First-principles data

enargite-type Cu3PSe4 by DFT-r2SCAN → conduction-band effective mass 0.13 m0
AlMnPt2 (Fm-3m) by DFT-r2SCAN → rms electron velocity at the Fermi level 7.09 10⁵ m/s
InBiSe3 (Cmc21) by r2SCAN+rVV10 → density 6.19 g/cm^3, decomposition energy (negative if stable) 17 meV per atom, cohesion energy 3.20 eV/atom
ZnIrMg (Pnma) by DFT-r2SCAN → density 10.47 g/cm^3, decomposition energy (negative if stable) 56 meV per atom, cohesion energy 3.76 eV/atom, total density of states (TDOS) at E_F 0.26 per eV per atom
MnSbO3 (R3m) by RPBE → density of states N(E) averaged over approximately E_F ± 0.2 eV 0.140 states/eV per atom, spin polarisation in the vicinity of the Fermi level 100 %, largest atomic spin magnetic moment 3.705 Bohr magnetons
wurtzite MgSe (P63mc) by DFT-HSE06 → theoretical minimum direct band gap 3.64 eV; vs expt.: MgSe (zinc blende, F-43m): band gap = 4.05 eV (300 K)
LiRbO (Cmce) by r2SCAN+U → density 3.68 g/cm^3, decomposition energy (negative if stable) -2 meV per atom
BaAs2O6 (Fd-3m) by DFT-r2SCAN → density 5.93 g/cm^3, decomposition energy (negative if stable) 81 meV per atom, cohesion energy 4.59 eV/atom
AlHfCN (P3m1) by DFT-PBEsol → lowest optical phonon frequency at Γ (imaginary shown as negative) 88.91 cm-1
Li5Bi6 (Immm) by DFT-r2SCAN → total magnetic moment per atom 0.00 μB/atom
BiSb3O6 (P1) by derived from perturbation theory for the dielectric response (r2SCAN) → difference between the in-plane principal refractive indices 0.208
YBr (P-3m1) by DFT (LDA) → density of states N(E) averaged over approximately E_F ± 0.4 eV 0.966 states/eV per atom
NiThC (P42/mmc) by DFT-r2SCAN → formation energy -0.39 eV/atom
rock salt YSe (Fm-3m) by DFT (LDA) → density of states N(E) averaged over approximately E_F ± 0.2 eV 0.480 states/eV per atom, average Fermi velocity 8.702 10⁵ m/s, direction-averaged Drude plasma frequency 6.629 eV, ρ × λ (directional average) 10.29 10⁻¹⁶ Ω m²
TlRa2PaO6 (P63mc) by DFT-r2SCAN → average volume per atom 18.4 Å³/atom
EuCsI3 (Pnma) by r2SCAN+rVV10 → shear modulus G 7 GPa, E 17 GPa
LiBaAs (P-6m2) by G0W0 with spin-orbit coupling → theoretical band gap E_g 1.41 eV
perovskite CdCsF3, (001)-plane biaxial strain: +1% by rSCAN (remark: doubtful) → harmonic average of the effective mass of holes over crystal directions 0.979 m0
TaTiH4 (I41/amd) by PBEsol, quasi-harmonic to first order → PBEsol coefficient of linear thermal expansion (CLTE) at 300 K, averaged over the three axes 5.2 ppm/K, mean linear CTE (300–1000 K, PBEsol) 9.4 ppm/K, GGA-PBEsol mean Grüneisen coefficient at 300 K 1.20, PBEsol temperature derivative of pressure at constant volume at 300 K 2.56 MPa/K
Ga4Zr (I4/mmm), spin polarization neglected by DFT-PBE → density 6.81 g/cm^3, cohesion energy 3.72 eV/atom, total density of states (TDOS) at E_F 0.33 per eV per atom
IrThAs (P63mc) by DFT-PBE → total magnetic moment per atom 0.00 μB/atom
delta-AuSn (P63/mmc), at 4 GPa by PBEsol+D3(BJ) → average volume per atom 21.0 Å³/atom; vs expt.: AuSn (P63/mmc) at ambient pressure: volume = 22.35 Å³/atom (diffraction)
hexagonal La2O3 (P-3m1), at 10 GPa by DFT-PBEsol → average volume per atom 14.8 Å³/atom; vs expt.: La2O3 (Ia-3) at ambient pressure: volume = 18.62 Å³/atom (diffraction)
β-Sn (I41/amd), P = 1 GPa by DFT (LDA) → lowest optical phonon frequency at Γ (imaginary shown as negative) 45.83 cm-1
Ta2VC2 (R-3m) by DFT-r2SCAN → total magnetic moment per atom 0.00 μB/atom
antiperovskite Mg3AsN (Pm-3m) by r2SCAN+rVV10 → density 3.64 g/cm^3, decomposition energy (negative if stable) -49 meV per atom, cohesion energy 3.58 eV/atom
Al3Ru4Si (Im-3m) by DFT-PBEsol → aggregate compressional wave velocity V_P 6.984 km s⁻¹, S-wave velocity of the polycrystalline material 3.871 km s⁻¹, elastic Debye temperature θ_D 547.8 K
IrSbP (P21/c) by r2SCAN+rVV10 → density 10.32 g/cm^3, decomposition energy (negative if stable) -12 meV per atom, cohesion energy 5.29 eV/atom
magnesite (MgCO3), (10-10)-plane biaxial strain: +1.6% by DFT-PBEsol → total energy per atom referenced to zero strain 2.723 meV per atom, mean in-plane normal stress in the tension-positive convention 3.277 GPa
Pt3Mn2TiSb3 (Cc) by DFT-r2SCAN → largest atomic magnetic moment 4.24 Bohr magnetons, magnetization 0.58 T, absolute value of the spin polarization at E_F 100 %, energy change from FM to the most stable non-FM ordering 45 meV per magnetic atom
WCaBa2O6 (Fm-3m), temperature: 300 by self-consistent phonons (a learned potential corrected by r2SCAN, on DFT's structure as the potential relaxed it when warm) → static ω_min in the supercell (SCPH, r2SCAN-corrected ML potential, T = 300 K) -4 cm-1, static frequency of the softest cell-doubling mode at 300 K (SCPH, r2SCAN-corrected potential) 65 cm-1, static frequency of the lowest Γ-point optical phonon at 300 K from SCPH with an r2SCAN-corrected potential -4 cm-1, anharmonicity measure σ at 300 K from SCPH with an r2SCAN-corrected potential 0.24, mean atomic volume at 300 K by SCPH with an r²SCAN-corrected machine-learned force field 15.00 Å³/atom, vibrational free energy F_vib at T = 300 K (SCPH, r²SCAN-corrected ML potential) 13.7 meV per atom; vs expt.: WCaBa2O6 (I4/m): volume = 14.81 Å³/atom (diffraction)
Lu8Os3O12F24 (P-4m2) by HSE06, on the structure from r2SCAN → high-frequency dielectric constant (HSE06) 2.19